compound & symmetry & method & remark & result & expt. \\
\hline
Fe₂IrPd intermetallic & P4/mmm & r2SCAN & - & Fe 3d PDOS at EF (states/eV/Fe atom) 0.74; Ir 5d PDOS at EF (states/eV/Ir atom) 0.43; Pd 4d PDOS at EF (states/eV/Pd atom) 0.27 & - \\
Y5GaS9 & P-1 & r2SCAN+rVV10 & - & yttrium 4d occupation number per atom 1.7; gallium 4s occupation number per atom 0.9; occupied Ga 4s band center relative to the valence band maximum -7.08 eV; gallium 4p occupation number per atom 1.6; sulfur 3p occupation number per atom 4.7; occupied S 3p band center relative to the valence band maximum -1.76 eV & - \\
BiNiB₃O₇ & Aem2 & r2SCAN+U & - & shear elastic modulus 106 GPa; Young's modulus (Y) 260 GPa; lateral contraction ratio ν 0.23; crystal density 6.20 g/cm3; B 160 GPa; AU 0.22 & - \\
YCrWO6 & Pna21 & r2SCAN+U and HSE06 & signs depend on the cell's orientation & piezoelectric coefficient d15 -4.8 pC/N; piezoelectric coefficient d24 2.0 pC/N; piezoelectric coefficient d31 -1.5 pC/N; piezoelectric coefficient d32 1.1 pC/N; piezoelectric coefficient d33 0.1 pC/N & - \\
Hg2MoF5 & C2/m & r2SCAN+U & - & net magnetization 0.00 μB per atom & - \\
NaEu₂Se₃ (sodium europium selenide) & Immm & r2SCAN+rVV10 & - & net magnetization 2.17 μB per atom & - \\
ZnWO4 & I41/a & r2SCAN+rVV10 & - & cell volume per atom 10.9 A^3/atom & ZnWO4 (P2/c): volume 11.03 Å³/atom (diffraction) \\
UOs₂ intermetallic & P6₃/mmc & r2SCAN & - & L* 83; CIELAB a* 1; colour coordinate b* 1; chroma in the CIE L*a*b* colour space 1 & - \\
Zr₇Pd₃ intermetallic & P6₃mc & r2SCAN & - & average volume of zirconium atoms by Bader partitioning 18.8 Å3; average volume of palladium atoms by Bader partitioning 27.2 Å3 & - \\
Sr₃PbS₄ (strontium lead sulfide) & P4/mmm & PBEsol & - & B0 55 GPa & - \\
La₈CoGa₂ intermetallic & C2/m & r2SCAN & - & on-site magnetic moment m_Co 1.41 μ_B & - \\
BaIn₂Bi₂ intermetallic & P6₃/mmc & r2SCAN+rVV10 & - & solar absorptance of an opaque sample 54 %; T_vis of a 10 nm film 20 %; width of the photon-energy range with hyperbolic dispersion 0.00 eV; average interband ε₂ between 800 and 2500 nm 5.9 & - \\
In₀.₄₃₇₅Ga₀.₅₆₂₅As₀.₀₆₂₅P₀.₉₃₇₅/InₓGa₁₋ₓP (x = 0.625) heterojunction on GaAs(001) & - & HSE06 with spin–orbit coupling & - & conduction band offset of the second layer with respect to the first layer -0.127 eV; valence band offset of the first layer with respect to the second layer -0.009 eV; calculated band gap Eg of the first layer 1.881 eV; calculated band gap Eg of the second layer 1.745 eV & - \\
ScAsSe & Pnma & r2SCAN & - & EFG Vzz (Sc) 0.96 ×10²¹ V/m²; (Vxx − Vyy)/Vzz at the Sc site 0.98; absolute value of the nuclear quadrupole coupling constant of scandium 5.09 MHz; highest zero-field quadrupole resonance frequency of the Sc nuclei 0.978 MHz; EFG Vzz (As) -25.1 ×10²¹ V/m²; (Vxx − Vyy)/Vzz at the As site 0.26 & - \\
ordered AgGe₀.₅Si₀.₅Te₂ & Fmm2 & PET-OMat-S (machine-learned potential) & - & cell volume per atom 31.9 A^3/atom & - \\
CsLiZrS3 & Cmcm & r2SCAN & - & electron m* (∥ c) 0.32 m_e; effective mass of electrons along the crystallographic a axis 0.52 m_e & - \\